Simulation summary

Calculations on an yttrium-for-calcium substitution in perovskite rubidium calcium hydride (x_Y = 12.5%) with DFT (r2SCAN) yield an a-axis length of 4.508 angstrom, a ⟨d⟩ from the doped site to its 6 NNs of 2.198 angstrom and a volumetric strain based on volume per atom of -0.474 %.
Calculations on In2O6SnSr in R3 with DFT (r2SCAN) yield an a-axis length of 5.619 angstrom and a lattice parameter c of 14.91 angstrom.
Calculations on AgSb2F12 in P-1 (+0.8% biaxial strain in the (001) plane) with r2SCAN+D3(BJ) yield an a-axis length of 5.117 angstrom, a unit-cell edge length b of 5.468 angstrom, a lattice parameter c of 8.559 angstrom, a density ρ of 4.521 g/cm³, an average nearest-neighbor distance of 1.912 angstrom and a shortest center-to-vertex distance in the Ag coordination polyhedron of 2.114 angstrom. When AgSb2F12 (P-1) is measured, a = 5.224, b = 5.467, c = 8.779 Å (single crystal, single-crystal X-ray diffraction, on the paper's own axes).
Calculations on WMo2ReSe8 in Pm with r2SCAN+D3(BJ) yield an a-axis length of 7.485 angstrom, a unit-cell edge length b of 3.337 angstrom, a lattice parameter c of 9.987 angstrom, a density ρ of 8.067 g/cm³, an average nearest-neighbor distance of 2.516 angstrom and a β angle of the conventional unit cell of 99.93 °.
With r2SCAN+rVV10, we obtain for SnC6Si in Amm2 (-1% uniaxial strain along [010]) an a-axis length of 2.528 angstrom, a unit-cell edge length b of 7.238 angstrom, a lattice parameter c of 13.67 angstrom, a density ρ of 2.905 g/cm³, an average nearest-neighbor distance of 1.542 angstrom and a shortest center-to-vertex distance in the Sn coordination polyhedron of 2.213 angstrom.
With hybrid DFT (HSE06), we obtain for RaAlInTe4 in I222 (-1.2% uniaxial strain along [100]) an a-axis length of 6.874 angstrom, a unit-cell edge length b of 8.774 angstrom, a lattice parameter c of 8.918 angstrom, a density ρ of 5.423 g/cm³, an average nearest-neighbor distance of 2.812 angstrom and a shortest center-to-vertex distance in the Ra coordination polyhedron of 3.704 angstrom.
With DFT (r2SCAN), we obtain for B19 TiPd in Pmma (-2.4% uniaxial strain along [100]) an a-axis length of 4.451 angstrom, a unit-cell edge length b of 2.801 angstrom, a lattice parameter c of 4.922 angstrom, a density ρ of 8.350 g/cm³, an average nearest-neighbor distance of 2.685 angstrom and a shortest center-to-vertex distance in the Ti coordination polyhedron of 2.685 angstrom. Experimentally, TiPd (Pmma) has a = 4.55 Å (powder, X-ray diffraction, on the paper's own axes).
Calculations on a lutetium-for-lanthanum substitution in Al2Ga2La in I4/mmm (1 of 9 replaced) with DFT (r2SCAN) yield an a-axis length of 4.262 angstrom, a lattice parameter c of 11.05 angstrom, a ⟨d⟩ from the doped site to its 16 NNs of 3.353 angstrom and a volumetric strain based on volume per atom of -1.030 %.
Calculations on half-Heusler zirconium nickel tin with DFT-PBEsol yield an a-axis length of 6.071 angstrom. In experiments on ZrNiSn (F-43m), a = 6.11 Å (half-Heusler, MgAgAs type).
Calculations on an iron-for-aluminum substitution (11-fold site) in δ-Al3Pd2 in P-3m1 (1 of 18 replaced) with DFT (r2SCAN) yield an a-axis length of 4.211 angstrom, a lattice parameter c of 5.172 angstrom, a ⟨d⟩ from the doped site to its 11 NNs of 2.790 angstrom and a volumetric strain based on volume per atom of -0.003 %.
Calculations on HfTiN2S in I4mm with hybrid DFT (HSE06) yield an a-axis length of 3.872 angstrom, a lattice parameter c of 12.14 angstrom, a density ρ of 5.224 g/cm³, an average nearest-neighbor distance of 2.087 angstrom, a shortest center-to-vertex distance in the Ti coordination polyhedron of 2.036 angstrom and a longest Ti bond length in the first coordination shell of 2.227 angstrom.
With hybrid DFT (HSE06), we obtain for SnTe4Y2 in P-1 (C2/m-type ordering) an a-axis length of 4.394 angstrom, a unit-cell edge length b of 7.632 angstrom, a lattice parameter c of 8.548 angstrom, a density ρ of 5.361 g/cm³ and an average nearest-neighbor distance of 3.065 angstrom.
Calculations on delafossite CoO2Pd in R-3m with DFT (r2SCAN) yield an a-axis length of 2.825 angstrom, a lattice parameter c of 17.75 angstrom, a density ρ of 8.009 g/cm³, an average nearest-neighbor distance of 1.919 angstrom, a shortest center-to-vertex distance in the Pd coordination polyhedron of 2.000 angstrom and a longest Pd bond length in the first coordination shell of 2.000 angstrom. In the lab, it shows a = 2.83, c = 17.743 Å (delafossite).
With DFT (r2SCAN), we obtain for In5AlP4As2 in P-4m2 an a-axis length of 4.170 angstrom and a lattice parameter c of 17.70 angstrom.
With DFT (r2SCAN), we obtain for VPt7 in Fm-3m (at 2 GPa) an a-axis length of 7.838 angstrom, a density ρ of 19.54 g/cm³, an average nearest-neighbor distance of 2.771 angstrom, a shortest center-to-vertex distance in the V coordination polyhedron of 2.771 angstrom, a longest V bond length in the first coordination shell of 2.771 angstrom and a ΔV/V0 of -0.769 %.
Calculations on Ba2O5Tl2 in Ima2 ((001) in-plane biaxial strain of +1.2%) with DFT (r2SCAN) yield an a-axis length of 17.41 angstrom, a unit-cell edge length b of 6.359 angstrom, a lattice parameter c of 6.000 angstrom, a density ρ of 7.633 g/cm³, an average nearest-neighbor distance of 2.277 angstrom and a shortest center-to-vertex distance in the Ba coordination polyhedron of 2.665 angstrom.
With rVV10, we obtain for BrO2U in Cmcm (uniaxial strain ∥ [100]: +2.4%) an a-axis length of 4.269 angstrom, a unit-cell edge length b of 20.07 angstrom, a lattice parameter c of 4.015 angstrom, a density ρ of 6.758 g/cm³, an average nearest-neighbor distance of 2.358 angstrom and a shortest center-to-vertex distance in the Br coordination polyhedron of 2.979 angstrom. Experimentally, BrO2U (Cmcm) has a = 4.106, b = 20.2, c = 3.98 Å (diffraction, on the paper's own axes).
Calculations on chalcopyrite CuAlSe2 in I-42d with vdW-DF-cx yield an a-axis length of 5.590 angstrom and a lattice parameter c of 11.055 angstrom. Experimentally, it has a = 5.617, c = 10.92 Å (chalcopyrite, 298 K).
Calculations on BiFO2Pb in P2_1/m (uniaxial strain ∥ [001]: +0.75%) with DFT (r2SCAN) yield an a-axis length of 6.534 angstrom, a unit-cell edge length b of 3.848 angstrom, a lattice parameter c of 7.865 angstrom, a density ρ of 8.504 g/cm³, an average nearest-neighbor distance of 2.354 angstrom and a shortest center-to-vertex distance in the O coordination polyhedron of 2.263 angstrom.
Calculations on FrHgLiS2 in I-4m2 with DFT (r2SCAN) yield an a-axis length of 4.297 angstrom, a lattice parameter c of 14.50 angstrom, a density ρ of 6.136 g/cm³ and an average nearest-neighbor distance of 2.815 angstrom.
Calculations on a niobium-for-titanium substitution in As2K2Ti in Ibam (1 of 6 replaced) with DFT (r2SCAN) yield an a-axis length of 7.265 angstrom, a unit-cell edge length b of 13.39 angstrom, a lattice parameter c of 6.477 angstrom, a ⟨d⟩ from the doped site to its 4 NNs of 2.504 angstrom and a volumetric strain based on volume per atom of 0.266 %.
With DFT (r2SCAN), we obtain for In substituting for Sn (site 1 of 3) in Ca2IrPd3Sn4 in P-4m2 (1 in 16) an a-axis length of 4.383 angstrom, a lattice parameter c of 11.37 angstrom, a ⟨d⟩ from the doped site to its 4 NNs of 2.748 angstrom and a volumetric strain based on volume per atom of -0.089 %.
Calculations on a tantalum-for-molybdenum substitution (site 4 of 4) in CoMo15 in Pm-3m (1 of 30 replaced) with DFT (r2SCAN) yield an a-axis length of 6.280 angstrom, a ⟨d⟩ from the doped site to its 8 NNs of 2.744 angstrom and a volumetric strain based on volume per atom of 0.387 %.
Calculations on defect chalcopyrite cadmium indium telluride with DFT (r2SCAN) yield an a-axis length of 6.362 angstrom and a lattice parameter c of 12.578 angstrom. In the lab, it shows a = 6.205, c = 12.41 Å (defect chalcopyrite, 298 K).
Calculations on Al2C in P-3m1 with DFT (r2SCAN) yield an a-axis length of 3.075 angstrom, a lattice parameter c of 4.486 angstrom, a density ρ of 2.983 g/cm³ and an average nearest-neighbor distance of 2.056 angstrom.
Calculations on Cs2KVCl6 in Fm-3m with DFT (r2SCAN) yield an a-axis length of 10.71 angstrom, a density ρ of 3.072 g/cm³ and an average nearest-neighbor distance of 2.727 angstrom.
With DFT (r2SCAN), we obtain for Hf2RhAu3 in P4mm an a-axis length of 3.503 angstrom, a lattice parameter c of 8.689 angstrom, a density ρ of 16.37 g/cm³, an average nearest-neighbor distance of 2.821 angstrom, a shortest center-to-vertex distance in the Au coordination polyhedron of 2.799 angstrom and a longest Au bond length in the first coordination shell of 3.028 angstrom.
Calculations on AlLuSi in Cmcm with DFT (r2SCAN) yield an a-axis length of 3.947 angstrom, a unit-cell edge length b of 9.999 angstrom and a lattice parameter c of 5.578 angstrom. Measurements on it find a = 3.961, b = 10.047, c = 5.61 Å (295 K, XRD, on the paper's own axes).
Calculations on InSSb in Cm with HSE06+D3 yield an a-axis length of 12.76 angstrom, a unit-cell edge length b of 4.007 angstrom, a lattice parameter c of 7.350 angstrom, a density ρ of 5.316 g/cm³, an average nearest-neighbor distance of 2.604 angstrom and a β angle of the conventional unit cell of 116.7 °.
With DFT-PBEsol, we obtain for VOCl in Pmmn an a-axis length of 3.153 angstrom, a unit-cell edge length b of 3.839 angstrom and a lattice parameter c of 7.973 angstrom. Measurements on it find a = 3.78, b = 3.3, c = 7.91 Å (orthorhombic layered oxyhalide (FeOCl type), on the paper's own axes).
With DFT (r2SCAN), we obtain for B3N2P in I-4m2 (at 9 GPa) an a-axis length of 2.755 angstrom, a lattice parameter c of 11.75 angstrom, a density ρ of 3.403 g/cm³, an average nearest-neighbor distance of 1.658 angstrom, a shortest center-to-vertex distance in the P coordination polyhedron of 1.847 angstrom and a longest P bond length in the first coordination shell of 1.847 angstrom.
With DFT (r2SCAN), we obtain for a lead-for-aluminum substitution in AlCoPt2 in P4/mmm (1 of 8 replaced) an a-axis length of 3.948 angstrom, a lattice parameter c of 3.640 angstrom, a ⟨d⟩ from the doped site to its 12 NNs of 2.802 angstrom and a volumetric strain based on volume per atom of 2.566 %.